DFT results

According to r2SCAN, Li₃FeN₂ (lithium iron nitride) (space group Ibam) (T = 300 K) has a 50% thermal conductivity accumulation frequency at 100 nm grain size of 157 cm⁻¹ and a 90% thermal conductivity accumulation frequency at 100 nm grain size of 358 cm⁻¹.

At the HSE06 level, a complex of magnesium incorporated on the silicon sublattice and titanium incorporated on the silicon sublattice in beta-silicon nitride (space group P6₃/m) (remark: some electrons of Mg_Si–Ti_Si(-3) may be the host's own) shows a magnetic moment (q = -3) of 1 Bohr magnetons.

At the HSE06 level, CdSbP (space group C2) (uniaxial strain ∥ [100]: +0.5%) shows a calculated lowest direct band-gap energy E_dir of 1.362 eV, an E(ε) − E(0) of 0.125 meV atom⁻¹ and a uniaxial stress σ (positive in tension) of 0.294 GPa.

According to HSE06, La₄Au₂O₉ (space group Pbcn) has a calculated bandgap energy of 3.68 eV.

Measurements on Zr3Au (Pm-3n) find a volume of 20.64 Å³/atom (diffraction). According to HSE06+D3, A15 Zr3Au (space group Pm-3n) has an average volume per atom of 19.7 Å³ per atom.

At the r²SCAN shifted to the HSE06 gap level, Co5FeS8 (space group F-43m) shows a direct absorption coefficient at 589 nm of 18 per μm and a η_max of an ideal 0.5 μm thick solar cell (direct transitions only) of 14.3 %.

According to r2SCAN, a random alloy of Ta2Ni0.25Si0.75 (space group I4/mcm) has a formation energy from the elements of -0.56 eV atom⁻¹.

At the r²SCAN with HSE06 band edges level, the F-terminated diamond (001)–ScAg₄ interface (remark: this method failed its lab check) shows a hole barrier height of 4.81 eV.

According to r2SCAN, KH₂Cl₃ (space group C2/c) has a principal EFG component Vzz at the K site of -0.64 ×10²¹ V/m², a potassium electric field gradient (EFG) asymmetry parameter of 0.69, a magnitude of CQ(K) of 0.926 MHz, a highest K NQR frequency of 0.498 MHz, a principal EFG component Vzz at the H site of 1.22 ×10²¹ V/m² and a hydrogen electric field gradient (EFG) asymmetry parameter of 0.02.

According to r²SCAN+rVV10, PtSnTe₄ (space group P2/m) has a Pt 5d PDOS per atom integrated over occupied states of 8.8, an occupied Pt 5d band center relative to the Fermi level of -4.21 eV, a Sn 5s PDOS per atom integrated over occupied states of 1.5, an occupied Sn 5s band center relative to the Fermi level of -7.79 eV, a Sn 5p PDOS per atom integrated over occupied states of 2.3 and a Te 5s PDOS per atom integrated over occupied states of 1.9.

According to PBEsol, the LaRh₂B₂(103) surface (space group I4/mmm) has an electron work function of 3.81 eV.

At the PBEsol level, In₂GaAlN₂P₂ (space group P1) (remark: doubtful: it relaxed to a cell whose proportions differ from the given one's by over 8%) shows an average volume per atom of 17.4 Å³ per atom.

At the r2SCAN level, Y4Mg3Ru (space group P4/mmm) shows an ε2 at 3 eV excluding the intraband (Drude) term of 11 and an ε2 at 5 eV excluding the intraband (Drude) term of 5.4.

At the r2SCAN level, Al7C (space group R-3m) shows an average volume per atom of 14.9 Å³ per atom.

At the HISS+SOC level, a 2D form of Ta₂ReS₅Se (space group Cm) (2 monolayers) (remark: doubtful) shows an electron work function of 6.44 eV.

At the HSE06 level, a complex of fluorine incorporated on the oxygen sublattice and fluorine incorporated on the oxygen sublattice in monoclinic zirconium oxide (space group P2₁/c) shows an Eb (Fermi level at the host's own trapped hole's level, energy cost of separating the pair) of -0.17 eV, an Eb (EF at midgap, energy cost of separating the pair) of -0.17 eV, an Eb (EF at the CBM, energy cost of separating the pair) of 0.13 eV and an Eb (neutral pair from neutral constituents, energy cost of separating the pair) of 0.13 eV.